Ag2 Fe1 Se4 Sn1 [No. 121] by HSE06 => computed energy band gap 1.14 eV
A15 Ta₃Au, -1% (111) biaxial strain by PBEsol => computed energy band gap 0.00 eV; vs experimental value: unstrained Ta3Au (A15, Pm-3n): band gap = 0 eV (a metal, no gap)
Cd1 P2 [No. 33], -2.4% (001) biaxial strain by M05-2X => computed energy band gap 3.92 eV; vs experimental value: unstrained Cd1 P2 (P43212): band gap = 2.02 eV (single crystal, 293 K)
Co3 Cu1 Li1 O8 [No. 12] by HSE06 => computed energy band gap 0.68 eV
Ba3 Br2 Si1 [No. 71] by HSE06 => computed energy band gap 0.21 eV
Cs2 Ge1 O13 P4 [No. 2] by HSE06 => computed energy band gap 6.53 eV
CsAlS2 [C2/c] by HSE06 => computed energy band gap 4.56 eV
Mg4 S10 Se1 Te1 [No. 2], external pressure of 3 GPa by r2SCAN => computed energy band gap 0.00 eV
NiSc3O6 [R-3] by HSE06 => computed energy band gap 2.56 eV
Cu3 In1 O6 Y2 [No. 12], external pressure of 4 GPa by PBEsol => computed energy band gap 2.00 eV
galaxite (MnAl₂O₄) by HSE06 => computed energy band gap 4.59 eV
MgLa2Al [Fm-3m] by HSE06 => computed energy band gap 0.00 eV
Cs2HfCl4Br2 [C2/m] by AM05 => computed energy band gap 3.68 eV
K1 Rb3 Te2 [No. 115] by MS2 => computed energy band gap 2.35 eV
C₂H₇N₃O₃ [No. 33] by HSE06 => computed energy band gap 3.96 eV
Bi2 Se2 Te1 [No. 166] by HSE06+D3 => computed energy band gap 0.16 eV; vs experimental value: Bi2 Se2 Te1 (alloy, R-3m): band gap = 0.25 eV (ARPES at 10-80 K)
Mg4 S1 Te3 [No. 8] by PBEsol => computed energy band gap 1.87 eV
Cd1 Cu1 F6 Rb1 [No. 74] by HSE06 => computed energy band gap 3.43 eV
CrRuIr2 [P4/mmm] by r2SCAN => computed energy band gap 0.00 eV
ScInTe3 [Cmc21] by HSE06 => computed energy band gap 1.28 eV
Ba3 O9 Sc4 [No. 148] by HSE06 => computed energy band gap 5.19 eV
Ga3 Lu1 N20 O56 [No. 82] by HSE06+D3 => computed energy band gap 3.90 eV
orthorhombic SiSe₂, geometry optimized at the r²SCAN+rVV10 level by G₀W₀@PBE => computed energy band gap 3.30 eV; vs experimental value: SiSe2 (phase not stated): band gap = 2.4 eV
Ba1 Bi1 O5 V1 [No. 2] by HSE06 => computed energy band gap 4.15 eV